DFT results

* CaHOF in #160, +1.6% biaxial strain parallel to (0001): optB88-vdW mean atomic volume 14.2 Å³ per atom
* CaCs2P2O6 in #166: r2SCAN+rVV10 mean atomic volume 16.1 Å³ per atom
* C13H10FNO in #4: r2SCAN+rVV10 mean atomic volume 9.2 Å³ per atom
* AlGaCu2S4 in #40: HSE06 mean atomic volume 18.9 Å³ per atom
* TiRu2HfO8 in #65: PET-OMAD-S (machine-learned potential) mean atomic volume 10.9 Å³ per atom
* GaIn3Au4Sr2 in #115: r2SCAN mean atomic volume 24.2 Å³ per atom
* NiCu2GeP4 in P21: r2SCAN+rVV10 mean atomic volume 15.5 Å³ per atom
* Y5NbRu6 in Immm: r2SCAN mean atomic volume 18.8 Å³ per atom
* AgCO2 in #14: r2SCAN mean atomic volume 12.2 Å³ per atom [experiment: volume = 12.44 Å³/atom (300 K, diffraction)]
* B1 AlN: PBEsol mean atomic volume 8.3 Å³ per atom [experiment: AlN (P63mc): volume = 10.43 Å³/atom (diffraction)]
* Pt4Sc2Mg2B in #139: PBEsol mean atomic volume 15.9 Å³ per atom
* NaH6PO6 in #19: r2SCAN mean atomic volume 9.5 Å³ per atom [experiment: volume = 9.77 Å³/atom (diffraction)]
* LaLiOS in #129: r2SCAN mean atomic volume 17.6 Å³ per atom
* NiCo12 in #148: r2SCAN mean atomic volume 10.8 Å³ per atom
* SrNiC2 in Amm2: r2SCAN mean atomic volume 14.0 Å³ per atom
* Al3Ru2Fe in #123: r2SCAN mean atomic volume 13.2 Å³ per atom
* CaBeZn2S4 in P3m1: LC-ωPBE mean atomic volume 20.2 Å³ per atom
* KPuO4 in C2/c: r2SCAN mean atomic volume 16.0 Å³ per atom
* Ba3CeFe2O8 in P-3m1: r2SCAN+U mean atomic volume 17.0 Å³ per atom
* SnPbCa2Te4 in #166: r2SCAN+rVV10 mean atomic volume 32.8 Å³ per atom
* SnCrMgLaO6 in #7: r2SCAN+U mean atomic volume 11.6 Å³ per atom
* Sr4RaO5 in #12: PBEsol mean atomic volume 18.1 Å³ per atom
* SnO2 in #152: HSE06 mean atomic volume 18.4 Å³ per atom [experiment: SnO2 (P42/mnm): volume = 11.92 Å³/atom (diffraction)]
* AlLi2K3F9 in #164: r2SCAN mean atomic volume 12.0 Å³ per atom
* Cu8Ag3 in C2/m: SevenNet-0 (machine-learned potential) mean atomic volume 13.5 Å³ per atom
* K2RuO4 in Pnma: r2SCAN mean atomic volume 17.9 Å³ per atom
* CaBaO4 in #67, superlattice, 2/2 stacking: PBEsol mean atomic volume 14.2 Å³ per atom
* Rh5Al3 in Cmmm: PBEsol mean atomic volume 13.4 Å³ per atom
* Li5RbO6 in #44: r2SCAN mean atomic volume 11.3 Å³ per atom
* Sn2Fe3 in #62: r2SCAN mean atomic volume 16.2 Å³ per atom
* MgBa2O3 in #70: r2SCAN mean atomic volume 17.9 Å³ per atom
* ZrCuI6 in #5: r2SCAN+U+rVV10 mean atomic volume 38.2 Å³ per atom